TiCo₂Rh (P4/mmm, #123); r²SCAN; NN Co–Co separation: 2.52 Å; shortest Ti–Rh distance: 2.52 Å
thulium sesquisulfide (Pnma, #62); r²SCAN; energy separation between the two highest valence bands: 0.22 eV
Rb2CdP2S6 (P21/c); r²SCAN+rVV10; hole band mass in a direction inclined at 11° to [100]: 1.6 m_e; mh* along b: 2.2 m_e; effective mass of holes at 11° to the ab-plane normal: 5.3 m_e
BaSrMnSe₃ (Pnma, #62), (101) surface plane, Sr termination above 2 Se and BaSe, from the bulk band edges; r²SCAN+rVV10; surface electron affinity: 1.64 eV
IrB₃ (P6₃/mmc, #194); r²SCAN; NN B–B separation: 1.59 Å; shortest Ir–B distance: 2.26 Å
BiCuPtS₃ (P2₁2₁2₁, #19), N_S, Wyck. 4a, frac. coords. 0.24 0.13 0.91, most defect-favoring growth limit; r²SCAN with HSE06 band edges; formation energy in the +1 charge state with the Fermi level at the valence band maximum: 3.62 eV; formation energy in the 0 charge state with the Fermi level at the valence band maximum: 3.61 eV; formation energy in the -1 charge state with the Fermi level at the valence band maximum: 3.62 eV
Fm-3m Co2MnAl(100) on P4/nmm ZrSiSe(001); r²SCAN+rVV10; W_sep: 1.64 J m⁻²; minimum atom–atom distance between film and substrate: 2.28 Å; contact potential difference V_CPD: -0.509 eV
MgTiCuIn (P4mm, #99); r²SCAN; B0: 82 GPa
Y₃Ag₄Sn₄ (Immm, #71); r²SCAN; real dielectric function ε1(633 nm): 7.4; imaginary permittivity ε″ at 633 nm: 20
Fr₂NiVS₄ (Fddd, #70); r²SCAN+rVV10; Ni spin moment magnitude (with SOC): 0.77 μ_B
Sm₂UO₆ (Immm, #71); r²SCAN; energy separation between the two highest valence bands: 0.34 eV
ordered In₀.₅Ga₀.₅F₃ (R3̄, #148), n-type carriers; r²SCAN + spin-orbit coupling; Seebeck coefficient at 900 K and a carrier concentration of 1e+18 cm⁻³: -551 uV/K; Seebeck coefficient at 900 K and a carrier concentration of 1e+19 cm⁻³: -354 uV/K; Seebeck coefficient at 900 K and a carrier concentration of 1e+20 cm⁻³: -169 uV/K
alpha-PbO2-type germanium oxide (Pbcn, #60), (010) in-plane biaxial strain of -2%; PBEsol; cell volume per atom: 9.0 Å³ per atom; vs lab value: unstrained GeO2 (P42/mnm): volume 9.22 Å³/atom (diffraction)
LiWP₂O₇ (P2₁, #4); r²SCAN+U; W spin moment magnitude (with SOC): 1.50 μ_B; total spin moment M_spin with spin–orbit coupling (SOC): 2.96 μB per formula unit
Sc6Sn2N (Fm-3m); HSE06; lowest optical-branch frequency at the BZ center (negative for an imaginary mode): 107.1 cm^-1
LiTl₂GaI₄ (P2/m, #10); r²SCAN+rVV10; effective electron mass at 5° to the [101] direction: 0.25 m_e; electron effective mass along the b axis: 0.34 m_e; effective electron mass at 7° to the [101̄] direction: 0.47 m_e
ZrFe₆Ge₄ (R3̄m, #166), V_Fe⁰, Fe-rich conditions; r²SCAN; E_f (unrelaxed): 1.17 eV; ΔM_net: 3 μ_B
KBeInF4 (P21/m); r²SCAN+rVV10; K-site Vzz: -2.31 ×10²¹ V/m²; asymmetry parameter of the electric field gradient at K: 0.54; K quadrupolar coupling constant CQ (absolute value): 3.36 MHz; frequency of the uppermost K NQR line: 1.76 MHz; Be-site Vzz: 0.22 ×10²¹ V/m²; asymmetry parameter of the electric field gradient at Be: 0.81
K2RaSnPo4 (I-42m); r²SCAN+rVV10; avg. Bader vol. (K): 22.8 Å^3; avg. Bader vol. (Ra): 34.7 Å^3; avg. Bader vol. (Sn): 27.8 Å^3; avg. Bader vol. (Po): 53.1 Å^3
Ba2CaCuCr2F14 (C2/c); r²SCAN+U; total magnetic moment per atom: 0.25 μB per atom
Mg4AgSn (C2/c); r²SCAN; single-crystal elastic constant C11: 72.3 GPa; single-crystal elastic constant C12: 16.0 GPa; single-crystal elastic constant C13: 39.7 GPa; single-crystal elastic constant C22: 73.2 GPa; single-crystal elastic constant C23: 39.8 GPa; single-crystal elastic constant C33: 76.6 GPa
KAg2SnF8 (P2/m); r²SCAN; E_above_hull: 54 meV per atom; cohesive energy Ec: 3.58 eV/atom; ρ: 4.70 g/cm^3; ΔEf with SOC: -2.172 eV/atom
CuGaSnSe₄ (I4̄, #82), n-type carriers; HSE06 + spin-orbit coupling; Seebeck coefficient at 600 K and a carrier concentration of 1e+18 cm⁻³: -369 uV/K; Seebeck coefficient at 600 K and a carrier concentration of 1e+19 cm⁻³: -192 uV/K; Seebeck coefficient at 600 K and a carrier concentration of 1e+20 cm⁻³: -110 uV/K
MnNi₂InN (P4/mmm, #123); r²SCAN; number of electrons in occupied 3d states per Mn atom: 5.6; EF-referenced center of mass of the occupied Mn 3d partial DOS: -3.16 eV; number of electrons in occupied 3d states per Ni atom: 8.8; EF-referenced center of mass of the occupied Ni 3d partial DOS: -2.05 eV; number of electrons in occupied 5s states per In atom: 1.3; EF-referenced center of mass of the occupied In 5s partial DOS: -7.13 eV